At the r2SCAN level, hexagonal ZrNi6Si4 [No. 187] shows an interband contribution to ε_2 at 3 eV of 14 and an interband contribution to ε_2 at 5 eV of 10.
At the r2SCAN+U level, triclinic La5MnOs3O16 [No. 2] shows a bulk modulus K of 151 GPa.
According to r2SCAN, Ag3TiF9 [Cc] has a hull distance of 33 meV/atom, an energy of cohesion of 3.81 eV atom⁻¹ and a ρ of 4.52 g cm⁻³.
At the r2SCAN level, monoclinic Na2Hg2IrO6 [No. 12] shows a ΔE_f of -0.93 eV atom⁻¹.
At the r2SCAN+rVV10 with HSE06 band edges level, Fm-3m CaSe(100) on P-3m1 SrMg2As2(10-11) shows a band offset VBM(CaSe) − VBM(SrMg2As2) of -1.13 eV and a band offset CBM(CaSe) − CBM(SrMg2As2) of -0.140 eV.
At the r2SCAN level, the (100) surface of CsLiMgS2 [I-4m2] (4.2 Å film) shows a CBM depth below vacuum of 1.28 eV.
According to r2SCAN, monoclinic Co2Ni5 [No. 15] has a C11 of 322 GPa, a C12 of 146 GPa, a C13 of 200 GPa, a C22 of 365 GPa, a C23 of 145 GPa and a C33 of 324 GPa.
According to PBEsol, tetragonal Ta8In [No. 139] (remark: doubtful: the cell is unstable against strain in DFT) has a C11 of 205.4 GPa, a C12 of 211.9 GPa, a C13 of 153.8 GPa, a C33 of 269.7 GPa and a C44 of 92.91 GPa.
At the r2SCAN+U level, rhombohedral double perovskite Sr2CrOsO6 (T = 600 K) shows a lattice thermal conductivity along the a axis of 2.0 W/(m·K), a lattice thermal conductivity along the b axis of 2.0 W/(m·K) and a κ_L,c of 2.1 W/(m·K).
According to r2SCAN+rVV10, monoclinic C9H6O3W [No. 11] has a hull distance of 350 meV/atom, an energy of cohesion of 5.53 eV atom⁻¹, a ρ of 2.74 g cm⁻³ and a formation energy with SOC of -0.239 eV atom⁻¹.
At the r2SCAN+U level, tetragonal Rb2NpO4 [No. 139] shows a mean atoms-in-molecules (AIM) charge on Rb of 0.86 e, a mean atoms-in-molecules (AIM) charge on Np of 2.81 e and a mean atoms-in-molecules (AIM) charge on O of -1.13 e.
At the PBEsol level, Ag substituting for Pt (10-fold site) in YScPt2 [P21/m] (1 in 16) shows a substitutional energy of 1.76 eV.
At the the RPA on formation and cohesion (on r2SCAN's orbitals) level, hexagonal YHg2 [No. 191] shows a ΔE_f^RPA of -0.51 eV atom⁻¹ and an E_coh (RPA) of 2.20 eV atom⁻¹.
According to r2SCAN+rVV10, cubic Sr3MgO [No. 221] has a ΔE_f of -1.18 eV atom⁻¹.
According to r2SCAN, orthorhombic La3CuAu3 [No. 44] has a C11 of 82.7 GPa, a C12 of 59.1 GPa, a C13 of 51.3 GPa, a C22 of 102 GPa, a C23 of 70.2 GPa and a C33 of 89.6 GPa.
At the r2SCAN+rVV10 level, alpha-lead(II) oxide [No. 129] shows a calculated direct gap E_g,dir of 2.602 eV. When PbO (P4/nmm) is measured, the smallest direct gap is 2.84 eV (300 K, optical absorption).